anatase-type zirconia
functional: DFT-PBEsol
remark: without LO-TO splitting
highest-frequency Γ mode without LO–TO splitting: 613 1/cm
experiment: ZrO2 (monoclinic, P21/c): highest zone-centre phonon = 757 cm⁻¹ (highest Raman-active mode, Raman spectroscopy)

TcO3F (pertechnetyl fluoride) (space group P21/c)
functional: r2SCAN+rVV10
remark: without LO-TO splitting
highest-frequency Γ mode without LO–TO splitting: 1019 1/cm

rocksalt cadmium selenide
functional: DFT (r2SCAN)
remark: has imaginary modes; without LO-TO splitting
highest-frequency Γ mode without LO–TO splitting: 91 1/cm
experiment: CdSe (phase not stated): zone-centre TO phonon = 171 cm⁻¹ (77 K, A1, Raman scattering)

AuIn2 (space group Fm-3m), uniaxially strained by +1.6% along [111], zero transverse strain
functional: AM05
remark: without LO-TO splitting
highest-frequency Γ mode without LO–TO splitting: 129 1/cm

TiPt2In (space group P4/mmm), in the unit cell of ScPt2In
functional: DFT (r2SCAN)
remark: without LO-TO splitting
highest-frequency Γ mode without LO–TO splitting: 252 1/cm

CsAuSe3 (space group C2/c)
functional: r2SCAN+rVV10
remark: without LO-TO splitting
highest-frequency Γ mode without LO–TO splitting: 238 1/cm
experiment: highest zone-centre phonon = 243 cm⁻¹ (powder, far-IR absorption)

NiCo6In (space group P4/mmm)
functional: MACE-MPA-0 (machine-learned potential)
remark: without LO-TO splitting
highest-frequency Γ mode without LO–TO splitting: 252 1/cm

FeGaTeO6 (space group P-31c)
functional: r2SCAN+U
remark: without LO-TO splitting
highest-frequency Γ mode without LO–TO splitting: 740 1/cm

CdZn4SeTe4 (space group R3m), (10-10) biaxial strain, ε = -2.4%
functional: DFT (r2SCAN)
remark: without LO-TO splitting
highest-frequency Γ mode without LO–TO splitting: 229 1/cm

FeGa2Si (space group P63/mmc)
functional: HISS
remark: without LO-TO splitting
highest-frequency Γ mode without LO–TO splitting: 394 1/cm

Pb2CdO3 (space group I4/mmm)
functional: SevenNet-l3i5 (machine-learned potential)
remark: without LO-TO splitting
highest-frequency Γ mode without LO–TO splitting: 405 1/cm

NiCoP2O7 (nickel cobalt pyrophosphate) (space group C2)
functional: r2SCAN+U
remark: without LO-TO splitting
highest-frequency Γ mode without LO–TO splitting: 1148 1/cm

CoGaGe (space group P4/nmm)
functional: DFT (LDA)
remark: doubtful; without LO-TO splitting
highest-frequency Γ mode without LO–TO splitting: 287 1/cm

CdZnOS (space group P4/nmm)
functional: MACE-MPA-0 (machine-learned potential)
remark: without LO-TO splitting
highest-frequency Γ mode without LO–TO splitting: 510 1/cm

CaAg2O4 (space group I41/a)
functional: DFT (r2SCAN)
remark: without LO-TO splitting
highest-frequency Γ mode without LO–TO splitting: 609 1/cm

La6WO12 (space group R-3)
functional: r2SCANh
remark: without LO-TO splitting
highest-frequency Γ mode without LO–TO splitting: 775 1/cm